Computed values

r2SCAN+U predicts that triclinic CaV(BO3)2 in P-1 has a u_rms(Ca) along a at 298 K of 0.087 Å, an rms vibrational amplitude of Ca in the b direction at 298 K of 0.090 Å, an rms thermal displacement of Ca atoms parallel to c at 298 K of 0.085 Å, a u_rms(V) along a at 298 K of 0.061 Å, an rms vibrational amplitude of V in the b direction at 298 K of 0.061 Å and an rms thermal displacement of V atoms parallel to c at 298 K of 0.073 Å. r²SCAN gives Ca6Pt3Ag in P21/m a resistivity × MFP, worst axis of 51.2 ×10⁻¹⁶ Ω m². r²SCAN gives orthorhombic Y3NiRu in Pmmn a Fermi-level density of states of 0.78 per eV per atom. MS-PBEl gives hexagonal CrFeB4 in P6/mmm a magnetic moment per atom of 0.5 μB per atom. r2SCAN+rVV10 predicts that trigonal In2HfF6 in P-3m1 has a hull distance of 69 meV per atom, a cohesive energy per atom of 4.99 eV atom⁻¹, a volumetric mass density of 5.57 g cm⁻³ and a formation energy E_f calculated with spin–orbit coupling (SOC) of -3.058 eV atom⁻¹. GGA-PBEsol gives tetragonal BiGa2AlN4 in I-4 (remark: doubtful: the cell is unstable against strain in DFT) an elastic constant C11 of 222.5 GPa, an elastic constant C12 of 122.9 GPa, an elastic constant C13 of 128.5 GPa, an elastic constant C33 of 189.8 GPa and an elastic constant C44 of -1.68 GPa. HSE06 gives monoclinic Rb2TeCl4F2 in C2/m a computed band gap Eg of 3.6 eV. r²SCAN predicts that cubic Ba2CaTeO6 in Fm-3m has a pressure shift rate of the highest-frequency vibrational mode of 7.4 cm-1/GPa, a Grüneisen constant of the highest-frequency vibration of 1.17, a smallest Gruneisen parameter of phonon modes at 50 cm-1 and above of 0.55 and a bulk modulus of 118 GPa. r2SCAN+U gives triclinic Sc2VO5 in P1 a mean atomic volume of 11 Å³/atom. Experiment gives Sc2VO5 (I-4) a volume of 11.08 Å³/atom (296 K, diffraction). r2SCAN+rVV10 shifted to the HSE06 gap gives BaI2 in P-62m a threshold energy for direct absorption of 1 per micrometer of 4.66 eV, a computed onset–gap separation (E_onset − E_gap) of 0.78 eV, a threshold energy for direct absorption of 10 per micrometer of 5.14 eV, an α at 589 nm (direct transitions only) of 0.00 per μm and a limiting efficiency of a 0.5-micrometre-thick solar cell based on the direct absorption spectrum of 0.0 %. r²SCAN gives tetragonal Nb3Ru in P4/mmm an ε2^inter(0.5 eV) of 76, an ε2^inter(0.75 eV) of 67, an ε2^inter(1 eV) of 50, an ε2^inter(1.25 eV) of 45, an ε2^inter(1.5 eV) of 52 and an ε2^inter(2 eV) of 43. r2SCAN+U predicts that MnP2O7 in P21 has an average electron effective mass of 4.50 m₀.